DFT results

With mTASK, we obtain for GaAl6Sb7 in I-4m2, No. 119 a calculated band gap of 1.9 eV. Calculations on Sr5Ge2Si in I4/mcm, No. 140 with r2SCAN meta-GGA yield a sunlight absorbed by an opaque piece of 59 %, a daylight through a 10 nm film of 25 %, a width of hyperbolic range of 0.00 eV and a mean interband ε2 from 800 to 2500 nm of 6.9. With r²SCAN+rVV10, we obtain for MgS(100) [Fm-3m] grown on FeS2(100) [Pa-3] a work of separation of 1.22 J/m², a shortest distance across of 2.45 Å and an interface dipole of -0.961 eV. Calculations on Rb2Sn2SbAs in P3m1, No. 156 with r²SCAN with spin–orbit coupling yield a r2SCAN gap with the coupling of 0.31 eV. Calculations on Ba3Sr2Au4Zn2 in P-3m1, No. 164 with r²SCAN+rVV10 yield a colour CIELAB (L*) of 85, a colour CIELAB (a*) of 2, a colour CIELAB (b*) of 11 and a colour CIELAB (C*) of 11. Calculations on ZrTiMn in Imma, No. 74 with r2SCAN meta-GGA yield an elastic constant (C44) of 50.9 GPa, an elastic constant (C55) of 45.9 GPa and an elastic constant (C66) of 42.0 GPa. With r2SCAN meta-GGA, we obtain for HfRh5Zn4 in P4/mmm, No. 123 (remark: metallic, and in good metals electrons carry most of the heat) a bulk over shear modulus of 2.38, a longitudinal sound speed of 5.15 km/s, a transverse sound speed of 2.68 km/s, a mean sound speed of 3.00 km/s, a Debye temperature of 369 K and a minimum lattice thermal conductivity of 1.0 W/(m K). With r2SCAN meta-GGA, we obtain for YRhTeO6 in P-31c, No. 163 (remark: without LO-TO splitting) a highest zone-center phonon frequency of 716 cm⁻¹. Calculations on Cd3HgTe4 in R3m, No. 160 ([1-100] axis strained by +2.25%, remaining dimensions unchanged) with HSE06 hybrid DFT yield a lowest optical phonon at the zone centre (negative if imaginary) of 22.28 cm⁻¹. With r²SCAN with HSE06 band edges, we obtain for interstitial O in Sm2CoScO6 in P21/c (in the growth that favours it most) (remark: further charges may be stable) a formation energy with Fermi level at valence band top (charge 0) of 2.75 eV, a formation energy with Fermi level at valence band top (charge -1) of 5.91 eV and a formation energy with Fermi level at valence band top (charge -2) of 8.94 eV. Measurements on Y2Ti2O7 (Fd-3m) find a bulk modulus of 170.7 GPa (single crystal, resonant ultrasound spectroscopy). Calculations on pyrochlore yttrium dititanate with HSEsol yield a bulk modulus of 218 GPa. Calculations on Ca3La2MgTa2O12 in P1 with r2SCAN meta-GGA yield a calculated least direct gap of 4.63 eV. Calculations on Ba2Lu2O5 in P4/mmm, No. 123 with r2SCAN meta-GGA yield an energy above hull of 68 meV/atom, a cohesive energy of 6.33 eV/atom and a density of 7.57 g/cm³. Calculations on PrThPd6 in P4/mmm, No. 123 with r²SCAN, from the optical spectrum yield a plasma energy of the free electrons of 3.99 eV. Calculations on Ta2NiTe6 in C2/m, No. 12 with r²SCAN+rVV10 yield a mean interband ε2 from 800 to 2500 nm of 12. Calculations on Zn4CuGaAs in P4/mmm, No. 123 with SevenNet-0 (machine-learned potential) yield a formation energy of 0.0 eV per atom.